Simulation summary

- W₃Se₂S₄ (P6̄2m, no. 189): HSE06 calculated band gap Eg 1.84 eV
- Ba2N (R-3m), +3% biaxial strain in the (0001) plane: PBEsol calculated band gap Eg 0.00 eV [experiment: unstrained Ba2N (R-3m): band gap 0 eV (metallic, no gap)]
- lead orthoarsenate (C2, no. 5): DD-r2SCANH with spin-orbit coupling calculated band gap Eg 5.34 eV
- CsI2O5F (Cm): DD-r2SCANH with spin-orbit coupling calculated band gap Eg 5.10 eV
- zinc-blende boron monophosphide: HSE06@PBE calculated band gap Eg 1.96 eV [experiment: band gap 2.0 eV (300 K)]
- TaK₄Se₄F (P4̄3m, no. 215): HSE06 calculated band gap Eg 3.37 eV
- D022 vanadium trialuminide, +3% uniaxial deformation along [110]: PBE calculated band gap Eg 0.00 eV
- BeB₂S₄ (Pc, no. 7): GW (G₀W₀@r2SCAN) calculated band gap Eg 4.25 eV
- NaCuZnTe2 (I-4m2): HSE06 calculated band gap Eg 1.43 eV
- (112̄0) ordered Hg₀.₅Zn₀.₅Se₀.₅Te₀.₅ surface (P3m1, no. 156), 8.6 Å thin film: HSE06+D3(BJ) calculated band gap Eg 1.88 eV
- AlBNAs (R3m, no. 160): LDA calculated band gap Eg 0.15 eV
- PdBrCl (P2₁/c, no. 14): G0W0 with spin-orbit coupling calculated band gap Eg 1.83 eV
- VSe (Cmcm), +2.25% shear strain between [010] and [001]: RPBE calculated band gap Eg 0.46 eV
- h-boron nitride (P6₃/mmc, no. 194), +2% biaxial strain in (0001), no Poisson relaxation: GLLB-SC calculated band gap Eg 6.13 eV [experiment: unstrained BN (hexagonal, P63/mmc): band gap 5.97 eV (bulk)]
- LaPb₂ClF₆ (R3m, no. 160): r2SCANh calculated band gap Eg 4.85 eV
- Rb₄Na₂O₆ (Immm, no. 71): HSE06 calculated band gap Eg 3.47 eV
- VLi₂NaO₄ (I4̄2m, no. 121): HSE06 calculated band gap Eg 5.43 eV
- β′-AgMg, (001) biaxial strain, ε = +3%: r²SCAN calculated band gap Eg 0.00 eV [experiment: unstrained AgMg (Pm-3m): band gap 0 eV (metallic, no gap)]
- NiScSi (Pnma, no. 62): r²SCAN calculated band gap Eg 0.00 eV
- BiGdSb₄ (P2₁/m, no. 11): r²SCAN calculated band gap Eg 0.00 eV
- Fe₃ICl₅ (P31m, no. 157): r2SCAN+rVV10 calculated band gap Eg 1.20 eV
- Bi₃NiSm₅ (P6₃/mcm, no. 193): PBEsol (remark: 4f levels left out) calculated band gap Eg 0.00 eV
- perovskite potassium zinc trifluoride: HSE06@PBE calculated band gap Eg 6.29 eV
- PTeI (P3m1, no. 156): HSE06 calculated band gap Eg 1.17 eV
- (110) rock-salt strontium monotelluride surface (Fm3̄m, no. 225), 9.4 Å thin film: HSE06@PBE calculated band gap Eg 2.50 eV [experiment: bulk SrTe (Fm-3m): smallest direct gap 3.6 eV (optical spectroscopy)]
- Ra₂SI₂ (P3̄m1, no. 164): HSE06 calculated band gap Eg 3.90 eV
- FeSeS (Pmn2₁, no. 31): HSE06 calculated band gap Eg 1.87 eV
- Ga₂AgLiTe₄ (I4̄, no. 82): HSE06 calculated band gap Eg 1.98 eV
- Sn₂Ca₃Se₅ (R3̄m, no. 166): DD-r2SCANH with spin-orbit coupling calculated band gap Eg 1.20 eV
- B4SbAs3 (P-43m): PBEsol calculated band gap Eg 0.94 eV
- Cs₂Se₂ (P6̄2m, no. 189): HSE06 calculated band gap Eg 1.90 eV
- SnCuThSb (P4/nmm, no. 129): r²SCAN calculated band gap Eg 0.00 eV